trigonal WMo3Te2Se6 (No. 156) was studied in r2SCAN+rVV10, where its elastic modulus c11 equals 175 GPa, its elastic modulus c12 equals 40.9 GPa, its elastic modulus c13 equals 11.4 GPa, its elastic modulus c33 equals 47.7 GPa, its elastic modulus c44 equals 16.2 GPa and its elastic modulus c14 equals 0.0 GPa. Within r2SCAN+U, NaFe3(SO4)2(OH)6 (C2) is found to have an average on-site IFC (Na) of 15 N/m, an average on-site IFC (Fe) of 273 N/m, an average on-site IFC (H) of 263 N/m, an average on-site IFC (S) of 1211 N/m and an average on-site IFC (O) of 374 N/m. Within r²SCAN, trigonal LaY2S3 (No. 164) is found to have a visible light transmission (VLT) through a 10 nm film of 75 %, a width of the hyperbolic region of 0.00 eV and an average imaginary part of the interband relative permittivity (800–2500 nm) of 6.2. tetragonal CsAuCl3 perovskite (I4/mmm) was studied in r2SCAN+rVV10, where its atomic volume equals 29.1 Å³/atom. In experiments on CsAuCl3 (I4/mmm), the volume is 30.49 Å³/atom (diffraction). Within r²SCAN, MgNbN2 (I41/amd) is found to have a calculated density of 5.89 g/cm^3, an energy relative to competing phases of 61 meV/atom, an E_coh of 5.68 eV/atom and a density of states at the Fermi level of 0.22 per eV per atom. Within PBEsol, UV2 (Fd-3m) (remark: without LO-TO splitting) is found to have a highest Γ-point phonon frequency of 347 1/cm. Within PBE0, a nearest-neighbor H_i–O_i pair in A-lanthana is found to have a (+/-) defect level above the top of the valence band of 2.23 eV. Within HSE06 with r2SCAN's spin-orbit shift, a vertical tin disulfide/tungsten sulfoselenide heterostructure of monolayers is found to have a calculated Eg(WSeS) of 1.90 eV and a calculated Eg(SnS2) of 2.46 eV. P-type transport in trigonal BiAlAsO6 (No. 163) was studied in r2SCAN with spin–orbit coupling (remark: The undoped crystal's own electrons and holes change the coefficient by 10 μV/K or more up to 10²¹ per cm³ at 300 K, up to 10²¹ at 600 K and up to 10²¹ at 900 K, and the second set's often at heavier doping and lower temperature too. Those values hang on the overlap, and on giving electrons and holes the same relaxation time. r2SCAN can close a real gap. HSE06 gives these bands no gap), where its Seebeck coefficient α for a doping density of 1e+18/cm³ at 900 K equals 12 uV/K, its Seebeck coefficient α for a doping density of 1e+19/cm³ at 900 K equals 12 uV/K, its Seebeck coefficient α for a doping density of 1e+20/cm³ at 900 K equals 13 uV/K and its Seebeck coefficient α for a doping density of 1e+21/cm³ at 900 K equals 16 uV/K. orthorhombic SrThBr6 (No. 51) was studied in r2SCAN+rVV10, where its electron effective mass me* along the a direction equals 11 mₑ, its electron mass parallel to the c-axis equals 12 mₑ and its electron effective mass along b equals 17 mₑ. Within HSE06, tetragonal LaPdGaN (No. 129) is found to have a formation energy of -1.05 eV/atom. Within r²SCAN, hexagonal YInO3 (yttrium indium oxide) (No. 185) is found to have a cV(298 K) of 0.397 J/g·K. Within HSE06, Co(OH)F (R3m) is found to have a calculated Eg of 4.42 eV. Within r²SCAN, monoclinic Y2RhGa2 (No. 12) is found to have a CIELAB lightness L* of 76, an a* value of 2, a b* (CIELAB color) of 5 and a chroma (C*ab) of 5. monoclinic Si7C (No. 6) was studied in PET-OMat-S (machine-learned potential), where its atomic volume equals 17.5 Å³/atom. rhombohedral Ti2Ta2NbC5 (No. 160) was studied in r²SCAN (remark: with spin-orbit coupling), where its energy relative to competing phases equals 41 meV/atom. Within HSE06, tetragonal Sr2CuO2Se (No. 123) is found to have a max abs(m) in Cu atomic spheres of 0.67 μB. Within r2SCAN with spin–orbit coupling, Na2SrMnBr8 (P2/m) is found to have a m_orb(Mn) for M ∥ b of 0.049 μB. Within PBEsol, monoclinic Ba3In2As3P (No. 5) (at 3 GPa) is found to have a calculated Eg of 0.85 eV. Vac_Ti in monoclinic Pb3ZrTi2O9 (No. 8) (site 2a at 0.65 0 0.17) was studied in HSE06 (remark: further charges may be stable), where its (+/0) defect level above the top of the valence band equals 0.38 eV, its (+/0) defect level below the bottom of the conduction band equals 3.01 eV, its (0/4-) defect level above the top of the valence band equals 0.61 eV and its (0/4-) defect level below the bottom of the conduction band equals 2.77 eV. Within PET-OMAD-S (machine-learned potential), monoclinic Mg4Pt3AuGa2 (No. 5) (+3% biaxial strain in the (001) plane) (remark: without LO-TO splitting) is found to have a highest Γ-point phonon frequency of 279 1/cm. monoclinic NiC4O4·4H2O (No. 15) was studied in r2SCAN+U+rVV10, where its E_hull equals 147 meV/atom and its calculated density equals 2.15 g/cm^3. Within r²SCAN, a neutral Al vacancy in monoclinic AlNbO4 (C2/m) (Al-rich) is found to have a formation energy without structural relaxation of 14.52 eV and a ΔM_tot of 1 μB. Within rev-vdW-DF2, orthorhombic InAlS2 (No. 62) is found to have a formation energy of -0.88 eV/atom.